## cubic CoFe2Nb3B [Fd-3m, #227]
DFT (r2SCAN) results
volume per atom: 13.9 Å³ per atom

## zircon-type YAsO4 [I41/amd]
DFT-PBEsol results
volume per atom: 13.2 Å³ per atom
lab value: volume = 12.40 Å³/atom (diffraction)

## orthorhombic Tl3H2F [Immm, #71], at a pressure of 1.5 GPa
DFT-PBEsol results
volume per atom: 17.3 Å³ per atom

## tetragonal NiSrSiN [P4/nmm, #129]
DFT-PBEsol results
volume per atom: 15.2 Å³ per atom

## monoclinic BeCd2HgTe4 [P2_1, #4]
r²SCAN+rVV10 results
volume per atom: 31.0 Å³ per atom

## monoclinic AsOFCl2 [P2_1/c, #14], at a pressure of 4 GPa
r²SCAN+D3(BJ) results
volume per atom: 18.1 Å³ per atom

## tetragonal MoTi4Se4 [I4/m, #87]
DFT (r2SCAN) results
volume per atom: 18.0 Å³ per atom

## orthorhombic Na2CsBS3 [Pmmn, #59]
r²SCAN+rVV10 results
volume per atom: 24.5 Å³ per atom

## cubic AlCoRuZr [F-43m, #216]
DFT (LDA) results
volume per atom: 13.9 Å³ per atom

## monoclinic bismuth selenobromide [P2_1/m, #11]
rVV10 results
volume per atom: 32.9 Å³ per atom

## triclinic C16H12N4O22Rb2U [P-1, #2]
r²SCAN+U results
volume per atom: 11.7 Å³ per atom

## triclinic Al27Ni4Fe2 [P1, #1]
DFT (r2SCAN) results
volume per atom: 14.8 Å³ per atom

## KTlHfTe3 [P21/m]
r²SCAN+rVV10 results
volume per atom: 33.5 Å³ per atom

## monoclinic GeSnSSe [Cm, #8]
MACE-MPA-0 (machine-learned potential) results
volume per atom: 26.2 Å³ per atom

## orthorhombic BiMg6Sb [Amm2, #38]
r²SCAN+rVV10 results
volume per atom: 24.6 Å³ per atom

## tetragonal K4OCl2 [I4/mmm, #139]
N12 results
volume per atom: 29.4 Å³ per atom